Formula, Symmetry, expt., Theory, Result
B1 yttrium monoselenide, -, "melting point = 2380 K (polycrystal, visual polythermal analysis)", DFT (PBEsol), density of states within about 0.2 eV of the Fermi level 0.495 states/eV per atom; mean Fermi velocity 8.501 10⁵ m/s; melting point 2305 K
SmPtSn, Pnma, -, DFT (r2SCAN), volume 22.6 Å³/atom
H in Rh with 100 ppm Ir at 170 °C, -, -, PBE with harmonic transition-state theory and trapping, log10 of the apparent D in m²/s -11.82; log10 of the permeability in mol/(m s Pa^½) -14.70
BaC4O4, I-4m2, -, DFT (r2SCAN), formation energy -1.17 eV/atom